| crystal | space group | case | theory | remark | result | experiment |
|---|---|---|---|---|---|---|
| TiTaO₄ | #7 | - | r²SCAN+U | - | mean Bader basin volume (Ti) 8.2 Å³; mean Bader basin volume (Ta) 9.1 Å³; mean Bader basin volume (O) 12.6 Å³ | - |
| cubic InP (110) on top of SiO₂ (100) [P4₁2₁2] | - | - | r²SCAN+rVV10 with HSE06 band edges | - | valence offset (film less substrate) 2.90 eV; conduction offset (film less substrate) -3.27 eV | - |
| CO₂-III | - | under an applied pressure of 2 GPa | PBEsol+D3 | - | volume 11.8 Å³ per atom | CO2 (Pa-3) at ambient pressure: volume = 14.82 Å³/atom (150 K, diffraction) |
| NaReSiO₆ | #2 | - | r2SCAN | - | density 4.01 g/cm³; energy above competing phases 52 meV/atom; cohesive energy 5.65 eV/atom | - |
| Ni₂InSi | #194 | - | r2SCAN | - | plasma frequency 5.45 eV; rms Fermi velocity 7.76 ×10⁵ m/s; resistivity times mean free path 13.3 ×10⁻¹⁶ Ω m²; lowest plasma frequency 3.80 eV; highest plasma frequency 6.10 eV; resistivity times mean free path along best axis 11.0 ×10⁻¹⁶ Ω m² | - |
| SrNiPdBi₂ | #11 | - | r2SCAN | - | states at Fermi level with spin-orbit coupling 0.52 per eV per atom | - |
| TiV2Si6 | C222 | - | r2SCAN | - | bulk modulus 175 GPa | - |
| KTlCl₄ | #88 | - | r²SCAN+rVV10 | - | bulk modulus 18 GPa | - |
| Mn₈FeNi₉Al₁₈ | #12 | - | r2SCAN | - | magnetic moment 0.71 μB per atom | - |
| Ca₄AsSbO | #107 | (100) in-plane biaxial strain of +1.6% | evGW@r²SCAN | doubtful: differences from other cells or methods may come from unequal k-meshes, smearings or other settings | computed smallest direct gap 2.877 eV | - |
| Ni₂CuZn₄ | #139 | - | r2SCAN | - | width of hyperbolic range 0.00 eV; mean interband ε2 from 800 to 2500 nm 34 | - |
| Sr3PdBi3 | C2/m | - | r²SCAN+rVV10 | - | nearest neighbours (Pd–Bi) 2.78 Å; nearest neighbours (Bi–Bi) 3.20 Å; nearest neighbours (Sr–Bi) 3.32 Å; nearest neighbours (Sr–Pd) 3.37 Å | - |
| CaMg₂Rh₃O₈ | #160 | - | HSE06 | - | computed least direct gap 0.11 eV | - |
| Ca8RhAg2 | C2/m | - | r2SCAN | - | field gradient Vzz (Rh) 2.05 ×10²¹ V/m²; field gradient's asymmetry (Rh) 0.48; field gradient Vzz (Ag) 1.41 ×10²¹ V/m²; field gradient's asymmetry (Ag) 0.32 | - |
| L21 YPd₂Sn | - | - | r2SCAN | - | superconducting gap 1.2 meV; gap spread 51 %; London penetration depth 74 nm; coherence length 33 nm; Sommerfeld coefficient with phonon enhancement 12 mJ/(K² mol of formula units); states of both spins at Fermi level 0.45 per eV per atom | - |
| Ag₃PtF₇ | #8 | - | r2SCAN | - | static dielectric constant 8.8 | - |